Simulation summary

Al<sub>8</sub>Ru<sub>2</sub>Ni<sub>3</sub>Rh<sub>3</sub> (space group P4/mmm) / DFT-PBEsol / N(E) within ~0.4 eV of E<sub>F</sub>: 0.348 states/eV per atom
spinel Al<sub>2</sub>CdO<sub>4</sub> / DFT-HSE06 / theoretical E<sub>gap</sub>: 4.5 eV
Cs2Se (space group Fdd2) / r2SCAN with spin–orbit coupling / spin-splitting energy ΔE (VB): 150 meV / energy separation of the spin-split conduction bands: 0.00 meV
WTa<sub>4</sub> (space group I4/m) / DFT-PBEsol / theoretical E<sub>gap</sub>: 0.0 eV
La<sub>2</sub>Ca<sub>3</sub>N<sub>4</sub> (space group P-1) / DFT-r2SCAN / enthalpy of formation: -1.2 eV atom⁻¹
Ni<sub>3</sub>BaP<sub>3</sub> (space group Pm-3n) / DFT-r2SCAN / imaginary part of the dielectric constant due to interband transitions at 0.5 eV: 61 / imaginary part of the dielectric constant due to interband transitions at 0.75 eV: 48 / imaginary part of the dielectric constant due to interband transitions at 1 eV: 39 / imaginary part of the dielectric constant due to interband transitions at 1.25 eV: 32 / imaginary part of the dielectric constant due to interband transitions at 1.5 eV: 32 / imaginary part of the dielectric constant due to interband transitions at 2 eV: 9.7
ReNiF<sub>6</sub> (space group P-1) / r2SCAN+U+rVV10 / m<sub>e</sub>* (DOS): 7.8 m_e / effective density of states at the conduction band edge at 300 K: 5.4e+20 cm^-3 / energy of the next same-spin conduction band above the lowest conduction band: 0.17 eV / hole mass: 11 m_e / valence band DOS mass: 11 m_e / valence band effective density of states N<sub>v</sub> at 300 K: 9.3e+20 cm^-3
C6H10INO2 (space group P-1), at 8 GPa / rVV10 / volume: 8 Å3/atom; vs experiment: C6H10INO2 (P-1) at ambient pressure: volume 10.57 Å³/atom (293 K, diffraction)
monoclinic BiBa<sub>2</sub>SbO<sub>6</sub> / SevenNet-l3i5 (machine-learned potential) / enthalpy of formation: -2.0 eV atom⁻¹
FrSbF6 (space group R-3) / DFT-r2SCAN / volume: 19 Å3/atom
PdGe2 (space group Fm-3m) / DFT-r2SCAN / L* (CIELAB colour): 83 / a* value: -5 / CIE 1976 b* coordinate: 1 / C*: 5
TiP<sub>2</sub> (space group Pnma) / DFT-r2SCAN / temperature coefficient of resistivity at 300 K: 0.42 % per K / electrical resistivity at 77 K: 3.7 micro-ohm cm / 300 K resistivity of a 8 nm line along the most conductive of the three axes: 66 micro-ohm cm / electronic mean free path λ at T = 300 K weighted by contribution to the current: 9.5 nm / τ<sub>Drude</sub> (300 K): 21 fs / electronic thermal conductivity from the Wiedemann–Franz law at 300 K: 15 W m-1 K-1
Ga<sub>2</sub>BiBO<sub>6</sub> (space group C2/c), valence-band holes / HSE06 with spin–orbit coupling / S at carrier concentration 1e+18 cm⁻³ and T = 900 K: 752 uV/K / S at carrier concentration 1e+19 cm⁻³ and T = 900 K: 553 uV/K / S at carrier concentration 1e+20 cm⁻³ and T = 900 K: 355 uV/K / S at carrier concentration 1e+21 cm⁻³ and T = 900 K: 160 uV/K
WVBC (space group Pmm2), 2 + 2 superlattice / DFT (LDA) / N(E) within ~0.4 eV of E<sub>F</sub>: 0.504 states/eV per atom
CdSiAsP (space group I2<sub>1</sub>2<sub>1</sub>2<sub>1</sub>), neutral vacancy on the silicon sublattice, Si-rich / DFT-r2SCAN (remark: ends as As on Si's site beside a vacancy of As) / total magnetic moment change ΔM: 0.0 μB
double perovskite NbLuSr<sub>2</sub>O<sub>6</sub>, neutral vacancy on the strontium sublattice, 40-atom cell / DFT-PBEsol / net spin magnetization integrated over the cell: 1.979 μB / max. atomic spin moment m<sub>s</sub>: 0.158 μB
Sr<sub>3</sub>Si<sub>2</sub>P<sub>4</sub> (space group C2/c) / r2SCAN+rVV10 / theoretical E<sub>gap</sub>: 1.2 eV
MgSrB<sub>2</sub>O<sub>5</sub> (space group P2<sub>1</sub>/c), vacancy on the oxygen sublattice, site 4e at 0.15 0.62 0.87 / r2SCAN with HSE06 band edges / number of unpaired electrons in the +2 charge state: 0.00 / number of unpaired electrons in the 0 charge state: 0.00 / number of unpaired electrons in the -1 charge state: 1 / number of unpaired electrons in the -2 charge state: 0.00
SnBi<sub>2</sub>AgTlSe<sub>3</sub>S<sub>2</sub> (space group R3m) / r2SCAN+rVV10 / magnetic moment: 0.0 μ_B/atom
KPt2Se3 (space group R-3m), holes / r2SCAN with spin–orbit coupling (remark: The undoped crystal's own electrons and holes change the coefficient by 10 μV/K or more up to 10¹⁹ per cm³ at 900 K, and the second set's often at heavier doping and lower temperature too. Those values, of which some even have their sign reversed, hang on the gap, and on giving electrons and holes the same relaxation time. r2SCAN usually makes a gap too narrow. HSE06 gives these bands a gap of 1.44 eV) / S at carrier concentration 1e+18 cm⁻³ and T = 300 K: 601 uV/K / S at carrier concentration 1e+19 cm⁻³ and T = 300 K: 404 uV/K / S at carrier concentration 1e+20 cm⁻³ and T = 300 K: 216 uV/K / S at carrier concentration 1e+21 cm⁻³ and T = 300 K: 73 uV/K
(001)-oriented Ni<sub>2</sub>LuSi<sub>2</sub> surface (space group I4/mmm), no spin / DFT-r2SCAN / surface energy: 2.0 J m-2
(Al<sub>2</sub>O<sub>3</sub>)<sub>0.488</sub>(MgO)<sub>0.272</sub>(P<sub>2</sub>O<sub>5</sub>)<sub>0.112</sub>(SiO<sub>2</sub>)<sub>0.128</sub> glass / r2SCAN+rVV10 (remark: a learned potential made the glass; this method failed its lab check; its conductivities tend to be low) / κ<sub>AF</sub> at 300 K: 1.22 W m-1 K-1 / 300 K thermal diffusivity: 0.523 mm²/s
Bi<sub>3</sub>Sc<sub>5</sub> (space group Pnma) / DFT-r2SCAN / enthalpy of formation: -0.7 eV atom⁻¹
Au<sub>3</sub>BiO<sub>6</sub> (space group C2/m) / DFT-HSE06 / theoretical minimum direct band gap: 1.83 eV / theoretical band gap including spin-orbit coupling: 1.37 eV / theoretical minimum direct band gap with spin-orbit coupling: 1.87 eV
Tl2PbPo2 (space group R-3m) / r2SCAN+rVV10 shifted to the HSE06 gap / theoretical energy difference ΔE (absorption onset minus band gap): 0.51 eV / direct optical absorption onset E<sub>onset</sub> at 10 μm⁻¹: 1.38 eV / α<sub>dir</sub>(589 nm): 140 per μm / limiting efficiency of a 0.5-micrometre-thick solar cell based on the direct absorption spectrum: 14.1 %
NiCo<sub>2</sub>W (space group P4/mmm) / AM05 / frequency of the lowest Γ-point optical mode (negative values denote imaginary frequencies): 149.9 1/cm
RuScY<sub>2</sub> (space group Pnma) / DFT-r2SCAN / partial DOS of Y 4d states at E<sub>F</sub> per eV and Y atom: 0.52 / partial DOS of Sc 3d states at E<sub>F</sub> per eV and Sc atom: 0.56 / partial DOS of Ru 4d states at E<sub>F</sub> per eV and Ru atom: 0.19
Bi<sub>3</sub>O<sub>4</sub>Br (space group P4/mmm) / vdW-DF3-opt2 / harmonic average of the effective mass of holes over crystal directions: 2.961 m_e / Hill shear modulus: 34.47 GPa / polycrystalline Young's modulus (Hill): 88.33 GPa / elastic constant C<sub>11</sub>: 143.0 GPa / elastic constant C<sub>12</sub>: 81.42 GPa
Ta<sub>3</sub>SeI<sub>4</sub>Br<sub>3</sub> (space group P3m1) / r2SCAN+rVV10 / Br 4p PDOS per atom integrated over occupied states: 5.2 / DOS-weighted average of E − E<sub>VBM</sub> over occupied Br 4p states: -4.40 eV
PtBaTeO<sub>6</sub> (space group P312) / DFT-PBEsol / frequency of the lowest Γ-point optical mode (negative values denote imaginary frequencies): 90.00 1/cm / average electronic part of the relative permittivity: 4.449 / orientationally averaged refractive index in the long-wavelength limit: 2.109 / birefringence n<sub>∥</sub> − n<sub>⊥</sub> relative to the optic axis: -0.383
FeOF (space group Pnma) / r2SCAN+U shifted to the HSE06 gap / direct optical absorption onset E<sub>onset</sub> at 1 μm⁻¹: 4.10 eV / theoretical energy difference ΔE (absorption onset minus band gap): 0.13 eV / direct optical absorption onset E<sub>onset</sub> at 10 μm⁻¹: 4.16 eV / α<sub>dir</sub>(589 nm): 0.00 per μm / limiting efficiency of a 0.5-micrometre-thick solar cell based on the direct absorption spectrum: 0.0 %
SnCd<sub>2</sub>SiP<sub>4</sub> (space group I-4), vacancy on the tin sublattice / r2SCAN with HSE06 band edges (remark: further charges may be stable) / transition level ε(+2/+1) measured from the VBM: 0.73 eV / transition level ε(+2/+1) measured down from the CBM: 1.22 eV / transition level ε(+1/0) measured from the VBM: 0.78 eV / transition level ε(+1/0) measured down from the CBM: 1.18 eV / transition level ε(0/-3) measured from the VBM: 1.64 eV / transition level ε(0/-3) measured down from the CBM: 0.32 eV